Compound  Space group  System  Theory  Remark  Result  experimental value
Ge2SeS  Pmc21  -  r²SCAN+D4  -  exfoliation energy 27.1 meV/Å²; exfoliation energy without the dispersion term 13.29 meV/Å²  -
RuCu4Al5  P4/m  -  r²SCAN  -  resistivity from phonons at 300 K (in the basal plane) 12.44 μΩ cm; resistivity from phonons at 300 K (along c) 11.05 μΩ cm; electron-phonon coupling constant λ 0.221; electrons' mean free path at 300 K 19.68 nm  -
CuInS2  Pna21  -  r²SCAN with spin–orbit coupling  The undoped crystal's own electrons and holes change the coefficient by 10 μV/K or more up to 10¹⁹ per cm³ at 600 K and up to 10²⁰ at 900 K, and the second set's often at heavier doping and lower temperature too. Those values, of which some even have their sign reversed, hang on the gap, and on giving electrons and holes the same relaxation time. r2SCAN usually makes a gap too narrow. HSE06 gives these bands a gap of 1.21 eV  undoped Seebeck coefficient (300 K) -559 μV/K; undoped Seebeck coefficient (600 K) -270 μV/K; undoped Seebeck coefficient (900 K) -185 μV/K  -
AgAl2Te4  P-42m  -  r²SCAN+rVV10  -  bulk modulus 35 GPa  -
CaLuThB3N6  P-1  -  r²SCAN  -  formation energy -1.56 eV/atom  -
Cu2ZnHfS4  I-42m  -  r²SCAN  -  vibrational free energy (50 K) 36 meV/atom; vibrational free energy (100 K) 31 meV/atom; vibrational free energy (200 K) 12 meV/atom; vibrational free energy (298 K) -18 meV/atom; vibrational free energy (600 K) -150 meV/atom; vibrational free energy (1000 K) -384 meV/atom  -
Ca3MgO4  Cmmm  O-site vacancy, site multiplicity 4, Wyckoff letter h, frac. coords 0.26 0 0.5  r²SCAN with HSE06 band edges  further charges may be stable  zero phonon line (electron capture at charge +2) 3.12 eV; relaxation energy (electron capture at charge +2) 0.92 eV; mean phonon energy (electron capture at charge +2) 56 meV; lower bound on the Huang Rhys factor (electron capture at charge +2) 16.5; classical barrier to nonradiative capture (electron capture at charge +2) 1.30 eV; emission peak if radiative (electron capture at charge +2) 2.19 eV  -
(101)-oriented LuCu2O4 surface  I41/a  top layer O, then O and 3 Cu, from the bulk band edges  HSE  -  surface electron affinity 6.56 eV  -
Hf3GeO8  I-42m  -  r²SCAN  -  theoretical band gap 5.22 eV  -
Al8N4As3P  Cm  -  AM05  -  theoretical band gap 0.00 eV  -
LaIr2Al3  P6/mmm  -  r²SCAN  -  width of hyperbolic range 0.00 eV; mean interband ε2 from 800 to 2500 nm 34  -
MgAgAs-type LuNiSb  -  -  r²SCAN  -  bulk over shear modulus 1.54; longitudinal sound speed 4.49 km/s; transverse sound speed 2.65 km/s; mean sound speed 2.93 km/s; Debye temperature 321 K; minimum lattice thermal conductivity 0.74 W/(m K)  longitudinal speed of sound 4.5 km/s (polycrystal, 295 K, ultrasonic pulse measurement), transverse speed of sound 2.585 km/s (polycrystal, 295 K, ultrasonic pulse measurement)